{"formula": "HfN₄Ti₂V", "sg": "#156", "xc": "mBEEF", "V/N [Å³ per atom]": 9.7}
{"formula": "CoIr₂V₃", "sg": "#12", "xc": "MACE-MPA-0 (machine-learned potential)", "V/N [Å³ per atom]": 13.2}
{"formula": "FeHNiO₆Te", "sg": "#7", "xc": "r²SCAN+U", "V/N [Å³ per atom]": 9.9}
{"formula": "O₄Ra₂Zr", "sg": "#139", "xc": "DFT-HSE06", "V/N [Å³ per atom]": 17.7}
{"formula": "O₂₁Pb₄Se₆V₂", "sg": "#43", "xc": "optB88-vdW", "V/N [Å³ per atom]": 15.2, "measured": "volume 15.07 Å³/atom (296 K, diffraction)"}
{"formula": "Rb3La2NpS6", "sg": "C2/m", "xc": "r²SCAN+rVV10", "V/N [Å³ per atom]": 29.8}
{"formula": "Gd₅O₂₄Y₁₁", "sg": "#1", "xc": "DFT-r2SCAN", "V/N [Å³ per atom]": 15.2}
{"formula": "Ag₃Au₄Sn₂", "sg": "#2", "xc": "DFT-r2SCAN", "V/N [Å³ per atom]": 18.8}
{"formula": "CoGa₃Y₂", "sg": "#8", "xc": "DFT-r2SCAN", "V/N [Å³ per atom]": 19.5}
{"formula": "Zr2InN", "sg": "R-3m", "xc": "DFT-HSE06", "V/N [Å³ per atom]": 17.3}
{"formula": "AlScY₂", "sg": "#123", "xc": "DFT-r2SCAN", "V/N [Å³ per atom]": 25.8}
{"formula": "Ba₂NbO₆W", "sg": "#225", "xc": "r²SCAN+U", "V/N [Å³ per atom]": 13.9}
{"formula": "F₆Te", "sg": "#148", "xc": "r²SCAN+rVV10", "V/N [Å³ per atom]": 13.7}
{"formula": "CuGaRhZn", "sg": "#47", "xc": "DFT-r2SCAN", "V/N [Å³ per atom]": 13.1}
{"formula": "KPt(PO4)2", "sg": "P-3", "xc": "DFT-r2SCAN", "V/N [Å³ per atom]": 13.7}
{"formula": "hexagonal O₃Y₂", "sg": "#164", "case": "+0.75% uniaxial strain along [1-100]", "xc": "DFT-r2SCAN", "V/N [Å³ per atom]": 13.6, "measured": "unstrained O3Y2 (Ia-3): volume 14.87 Å³/atom (diffraction)"}